First-principles data

trigonal lanthanum actinium nitride La2Ac3N4 [P-3m1, #164] by r2SCAN+rVV10 → calculated E_g^SOC 0.00 eV
orthorhombic magnesium bismuth oxide MgBi2O6 [Cmmm, #65] by DFT (r2SCAN) → average volume per atom 12.9 Å³/atom
cubic CsSnBr3 [Pm-3m], electrons by HSE06+SOC → Seebeck coefficient α for a doping density of 1e+18/cm³ at 900 K -147 μV K⁻¹, Seebeck coefficient α for a doping density of 1e+19/cm³ at 900 K -265 μV K⁻¹, Seebeck coefficient α for a doping density of 1e+20/cm³ at 900 K -151 μV K⁻¹
orthorhombic intermetallic SrMgAgZn2 [Imm2, #44] by DFT (r2SCAN) → absolute value of eQV_zz/h at the magnesium nucleus 2.13 MHz, frequency of the uppermost Mg NQR line 0.623 MHz, electric field gradient V_zz at Ag -5.86 ×10²¹ V/m², asymmetry parameter η of the Ag EFG tensor 0.91
trigonal intermetallic Cu2Zn [P-3m1, #164] by rev-vdW-DF2 → density 8.54 g/cm^3, E_compound − E_competing phases 46 meV/atom, D(E_F) 0.27 per eV per atom
rhombohedral Y8CuSe4S3 [R-3m, #166] by DFT (r2SCAN) → yttrium 4d density of states at the Fermi energy per eV per yttrium atom 0.91, copper 3d density of states at the Fermi energy per eV per copper atom 0.11, selenium 4p density of states at the Fermi energy per eV per selenium atom 0.12, sulfur 3p density of states at the Fermi energy per eV per sulfur atom 0.066
monoclinic bismuth gallium iridium sulfide BiGaIr2S6 [P21/m, #11], V_Ir defect, Wyck. 2e, frac. coords 0.25 0.25 0.75, defect's lowest-energy growth limit by r2SCAN with HSE06 band edges → formation energy with the Fermi level at midgap 1.08 eV
cubic intermetallic FeIr7 [Fm-3m, #225] by DFT (r2SCAN) → modulus of elasticity in shear 210 GPa, Young's modulus (Y) 525 GPa, negative ratio of transverse to axial strain 0.25, density 20.7 g/cm^3, bulk modulus 345 GPa, universal anisotropy factor A_U 0.24
tetragonal intermetallic TiIr4Zn2Ga [P4/mmm, #123] by DFT (r2SCAN) → dip position in the reflection spectrum 650 nm, reflectivity at the dip 46 %
tetragonal intermetallic SrCaCd [P4/nmm, #129] by DFT (r2SCAN) → ρ_ph(300 K) along the best-conducting direction (r2SCAN, SOC-corrected where applicable) 20.60 μΩ cm, ρ_ph(300 K) × density 78.2 μΩ cm g/cm³
monoclinic gallium aluminum arsenide Ga3Al5As8 [Pm, #6], neutral V_Al defect (site 3 of 5), supercell of 32 atoms by DFT (r2SCAN) → mean radial displacement of the defect's first coordination shell (positive outward) -0.047 angstrom, largest host-atom relaxation distance 0.077 angstrom
orthorhombic cadmium platinum oxide Cd2PtO4 [Pbam, #55] by r2SCAN shifted to the HSE06 gap → calculated absorption onset energy minus bandgap 1.24 eV, energy at which direct absorption first reaches 10 per micrometre 3.65 eV, absorption coefficient at 589 nm from direct transitions 0.00 per μm, ideal solar cell efficiency for a 0.5 μm thick absorber with direct absorption only 2.9 %
Ni3Rh3Cu [P63/m] by DFT (r2SCAN) → electric field gradient V_zz at Ni -1.85 ×10²¹ V/m², asymmetry parameter η of the Ni EFG tensor 0.29, absolute value of eQV_zz/h at the nickel nucleus 7.25 MHz, frequency of the uppermost Ni NQR line 3.68 MHz, electric field gradient V_zz at Rh 1.48 ×10²¹ V/m², asymmetry parameter η of the Rh EFG tensor 0.89
Bi3SbSe6 [P21/m], neutral Se vacancy, site 2e at 0.23 0.25 0.26, Se-rich by r2SCAN+rVV10 → formation energy before relaxation 1.98 eV, change in net magnetic moment 0.0 μ_B
trigonal BiPoBr [P3m1, #156] by r2SCAN+rVV10 → E_hull 0.0 meV/atom, cohesive energy E_c 2.66 eV/atom, density 7.72 g/cm^3, E_form (SOC) -0.422 eV/atom
tetragonal Sc2O2Te(001) surface [I4/mmm, #139], terminated by a half layer of Te over Sc, from the bulk band edges by hybrid DFT (HSE06) → surface electron affinity 5.39 eV
K2NiF4-type Ca2SiO4 [I4/mmm], (001) surface, 5.8 Å film by HSE06+BSE → exciton binding energy (lowest direct state) 1.447 eV, energy of the first bright exciton 2.835 eV
YAu8Zn2 [C2/m] by DFT (r2SCAN) → σ_abs/V for a small spherical nanoparticle in water at λ = 400–700 nm 17 μm²/μm³, σ_abs/V for a small spherical nanoparticle in water at λ = 700–1350 nm 3.1 μm²/μm³
monoclinic GeOSe [P21/c, #14] by r2SCAN+rVV10 → band-gap shift per unit pressure -205 meV/GPa, calculated derivative of the band gap with respect to ln V 2.87 eV, calculated derivative of the smallest direct gap with respect to ln V 3.47 eV, bulk modulus 14.0 GPa
ThAg2P2 [P-3m1], at 300 K by DFT (r2SCAN) → phonon thermal conductivity 2.9 W/m·K, κ_L (isotopically pure) 2.9 W/m·K, phonon thermal conductivity κ_ph in grains of size 100 nm 2.1 W/m·K, thermal diffusivity of the lattice 1.5 mm²/s, volumetric heat capacity at constant volume 1.85 MJ/(m³ K), specific-heat-weighted anharmonic phonon linewidth in percent of frequency 2.0
triclinic CsSbH2Cl8 [P-1, #2], Sb_i defect by hybrid DFT (HSE06) (remark: further charges may be stable) → acceptor ionization energy (−/0) 2.63 eV, E_c − ε(−/0) 0.76 eV
rhombohedral scandium tin oxide ScSnO2 [R-3m, #166] by DFT (r2SCAN) → average volume per atom 14.9 Å³/atom
hexagonal zinc(II) selenide [P63mc, #186], initial structure: P63mc, variant 1 by DFT-PBEsol → average volume per atom 22.4 Å³/atom; vs lab value: ZnSe (F-43m): volume = 22.76 Å³/atom (diffraction)
AgAuCdSiS4 [I-4] by DFT (r2SCAN) → formation enthalpy -0.47 eV/atom
tetragonal intermetallic Ba2Au7Ga [P-4m2, #115] by DFT (r2SCAN) → Drude plasma energy ħΩ_p 4.15 eV, √⟨v_F²⟩ 7.18 ×10⁵ m/s, ρ_0λ product 21.1 ×10⁻¹⁶ Ω m², lowest plasma frequency ω_p 2.72 eV, maximum plasma frequency 4.70 eV, ρ_0λ along the best axis 16.5 ×10⁻¹⁶ Ω m²
trigonal Li2BrCl [P3m1, #156] by DFT (r2SCAN) → density of states effective mass for electrons 0.47 m0, effective density of states at the conduction band edge at room temperature 8.1e+18 per cm³, gap to the next-higher conduction band 2.06 eV, hole effective mass m_h* 2.3 m0, m*_DOS,h 5.4 m0, valence-band effective DOS at room temperature 3.1e+20 per cm³
LaVAl2 [Pmma] by DFT (r2SCAN) → magnetic moment 0.06 μB/atom
kiddcreekite Cu6SnWS8, at T = 300 K by DFT (r2SCAN) → median MFP of heat-carrying phonons 180 nm, median group velocity of heat-carrying phonons 1.9 km/s, τ_median of heat-conducting phonons 68 ps
Mg6AgGa5 [Cmmm] by DFT (r2SCAN) → reflectance at 450 nm 76 %, reflectance at 550 nm 73 %, reflectance at 633 nm 70 %, reflectance at 650 nm 74 %
orthorhombic potassium tetrahydrogallate [Pnma, #62], Sr_K defect by hybrid DFT (HSE06) → ε(−/+) − E_v 4.98 eV, E_c − ε(−/+) 1.26 eV, ε(3−/−) − E_v 6.01 eV, E_c − ε(3−/−) 0.23 eV
Cu2CdGeTeSe3 [Cm], (110) surface, ending in half a plane of Te over Cd, from the bulk band edges by r2SCAN+rVV10 → surface electron affinity 4.38 eV
monoclinic magnesium protactinium sulfide MgPa8S17 [C2/m, #12] by DFT (r2SCAN) → net spin magnetisation including spin-orbit coupling 7.22 μB per formula unit